glassy germanium-tellurium-selenium (34 at.% Ge, 24 at.% Te and 42 at.% Se) by r²SCAN+rVV10 (remark: a learned potential made the glass; this method failed its lab check; its conductivities tend to be low) -> Allen-Feldman thermal conductivity (100 K) 0.127 W/(m K), Allen-Feldman thermal conductivity (150 K) 0.134 W/(m K), Allen-Feldman thermal conductivity (200 K) 0.137 W/(m K), Allen-Feldman thermal conductivity (250 K) 0.139 W/(m K), Allen-Feldman thermal conductivity (400 K) 0.141 W/(m K), Allen-Feldman thermal conductivity (500 K) 0.141 W/(m K)
amorphous B72Si20C8 at 2.234 g/cm³ by r²SCAN+rVV10 (remark: a learned potential made the glass) -> Cahill-Pohl minimum thermal conductivity at 300 K 1.7 W/(m K), Cahill-Pohl minimum thermal conductivity at high temperature 2.6 W/(m K), longitudinal speed of sound 10.3 km/s, transverse speed of sound 6.37 km/s
CaCoS2O8 [C2/m], -0.5% uniaxial strain along [100] by HSE06 -> largest spin moment on one atom 2.769 μB, energy relative to the unstrained cell 0.154 meV/atom, uniaxial stress, positive in tension -0.384 GPa
Hf$_6$CN$_5$ [C2/m, monoclinic], ε_[010] = -1.6%, uniaxial by MACE-MPA-0 (machine-learned potential) -> energy relative to the unstrained cell 3.638 meV/atom, uniaxial stress, positive in tension -6.261 GPa
GeC2O4 [C2/c] by HSE06 -> calculated band gap 4.05 eV
linnaeite (cobalt(II,III) sulfide) by r2SCAN (remark: without LO-TO splitting) -> highest zone-center phonon 392 cm⁻¹; vs observed: Co3S4 (cubic thiospinel, Fd-3m): highest zone-centre phonon = 389 cm⁻¹ (film, Raman spectroscopy)
glassy germanium-silicon-sulfur (22 at.% Ge, 23 at.% Si and 55 at.% S) by r²SCAN with HSE06's shift (remark: a learned potential made the glass) -> refractive index at 1550 nm 2.446
Fm-3m LaS(100) on P21/c As2S3(010) by r²SCAN+rVV10 -> shortest distance across 2.76 Å, interface dipole -3.08 eV
AcNiTcO$_6$ [P312, trigonal] by r²SCAN+U -> mean spins with what they induce (Ni) 2 μB
Ag$_8$CuSb$_3$ [P3m1, trigonal] by r²SCAN+SOC (remark: doubtful) -> density of states within about 0.4 eV of the Fermi level 0.345 states/eV per atom
Sr2Au3Ge [R-3m] by r2SCAN -> density of states within about 0.2 eV of the Fermi level 0.378 states/eV per atom
W$_2$C(010)/KLuS$_2$(10-14) stack by r²SCAN+rVV10 (remark: this method failed a lab check: work of separation) -> work of separation 1.58 J/m²
Ca$_3$Pd$_5$Al$_2$ [P4/mbm, tetragonal] by r2SCAN -> field gradient Vzz (Al) -1.06 ×10²¹ V/m², field gradient's asymmetry (Al) 0.48, quadrupole coupling size (Al) 3.77 MHz, highest NQR line (Al) 1.09 MHz
Ge$_4$SiS$_6$ [Cc, monoclinic] by r²SCAN+rVV10 (remark: without LO-TO splitting) -> highest zone-center phonon 555 cm⁻¹
OsAl$_2$ [I4/mmm, tetragonal] by r2SCAN -> volume 13.8 Å³ per atom
Cs$_2$CuP [Cmcm, orthorhombic] by r²SCAN+rVV10 -> bulk modulus 22 GPa
Mn$_3$Ni$_2$Si [Fd-3m, cubic] by r2SCAN -> shear modulus 90 GPa, Young's modulus 221 GPa
Ca$_2$GeSe$_4$ [Ama2, orthorhombic] by HSE06 -> calculated least direct gap 2.51 eV, calculated band gap with spin-orbit coupling 2.49 eV
SrCa$_2$P$_2$ [P-3m1, trigonal] by HSE06 -> calculated least direct gap 2.74 eV, calculated band gap with spin-orbit coupling 2.34 eV
Sr$_2$AgAs [Fm-3m, cubic] by PBEsol -> shear modulus (Hill average) 27.68 GPa, Young's modulus (Hill average) 68.22 GPa, elastic constant C11 89.56 GPa, elastic constant C12 18.87 GPa, elastic constant C44 23.49 GPa, Poisson's ratio (Hill average) 0.232
NiPd3Cu2 [P4/mmm] by r2SCAN -> shear modulus 49 GPa, Young's modulus 134 GPa
LaYSc$_3$ [C2/m, monoclinic] by r2SCAN -> mean Bader basin volume (La) 33.1 Å³, mean Bader basin volume (Y) 23.6 Å³, mean Bader basin volume (Sc) 29.3 Å³
LaPdCd [P-62m] by r2SCAN -> interband ε2 (0.5 eV) 94, interband ε2 (0.75 eV) 49, interband ε2 (1 eV) 29, interband ε2 (1.25 eV) 19, interband ε2 (1.5 eV) 19, interband ε2 (2 eV) 14
C$_2$H$_6$ClN$_5$ [P2$_1$2$_1$2$_1$, orthorhombic] by r²SCAN+rVV10 -> hole mass (along c) 7.0 m_e, hole mass (along b) 7.8 m_e, hole mass (along a) 33 m_e
NaCuCoO$_4$ [P2/m, monoclinic] by r²SCAN+U -> colour CIELAB (L*) 64, colour CIELAB (a*) -3, colour CIELAB (b*) 18, colour CIELAB (C*) 18
CuGaCr4S8 [F-43m], at 600 K by r2SCAN -> median free path (heat carriers) 88 nm, median speed (heat carriers) 3.2 km/s, median lifetime (heat carriers) 26 ps
LaAgSe$_2$ [P2$_1$/c, monoclinic] by r²SCAN+rVV10 -> field gradient Vzz (Ag) -3.83 ×10²¹ V/m², field gradient's asymmetry (Ag) 0.67, field gradient Vzz (La) -6.04 ×10²¹ V/m², field gradient's asymmetry (La) 0.54, quadrupole coupling size (La) 30.1 MHz, highest NQR line (La) 6.24 MHz
ferroelectric orthorhombic ZrO$_2$(100)/LuNbO$_4$(010) heterointerface by r²SCAN+rVV10 with HSE06 band edges -> valence offset (film less substrate) 0.31 eV, conduction offset (film less substrate) 0.61 eV
LiH$_2$F$_3$ [Pnma, orthorhombic] by r²SCAN+rVV10 -> electron mass within layers 0.66 m_e, electron density of states mass 0.66 m_e, effective density of conduction states at 300 K 1.3e+19 per cm³, distance to the next conduction band 1.15 eV, hole mass 4.8 m_e, hole mass within layers 3.7 m_e
AlB$_2$(10-12)/Mo$_2$N(001) stack by r²SCAN+rVV10 -> work of separation 3.38 J/m², shortest distance across 2.18 Å, contact potential 1.17 eV
Y$_6$ZnSe$_2$S$_3$ [C2/m, monoclinic] by r2SCAN -> interband ε2 (0.5 eV) 25, interband ε2 (0.75 eV) 24, interband ε2 (1 eV) 25, interband ε2 (1.25 eV) 20, interband ε2 (1.5 eV) 15, interband ε2 (2 eV) 9.3
PbGeO$_4$ [I4$_1$/a, tetragonal] by HSE06 -> calculated band gap 1.22 eV